Computed values

Compound  Symmetry  Case  Method  Average volume per atom [Å³/atom]  observed
Al12AuY4  Im-3m, cubic  -  r2SCAN meta-GGA  19  -
CuAu-ordered CuInS2  P-4m2  +0.8% biaxial strain in the (001) plane  rMS-RPBEl  22  unstrained CuInS2 (I-42d): volume 21.04 Å³/atom (diffraction)
TiPuBr6  C2/m, monoclinic  -  r2SCAN+U+rVV10  31  -
Zn2(O2)F4  Cm  -  r2SCAN+rVV10  13  -
MgCd5S6  C222  -  r2SCAN meta-GGA  25  -
HfICl2  Pmmn, orthorhombic  -  r2SCAN+rVV10  31  -
double perovskite AlLiNa2H6  -  -  r2SCAN meta-GGA  10  -
Ti4AuGeC2  P-6m2  -  r2SCAN meta-GGA  14  -
Zr4V4SnGe3  I4mm  -  GGA-PBEsol  17  -
scheelite-type lithium yttrium molybdate  I-4, tetragonal  -  r2SCAN meta-GGA  12  LiYMo2O8 (P-1): volume 13.00 Å³/atom (diffraction)
Cd7S2Se3Te2  R3m, rhombohedral  -  PET-MAD-S 1.6+D3(BJ) (machine-learned potential)  29  -
InZr6Si  Pm-3, cubic  -  r2SCAN meta-GGA  21  -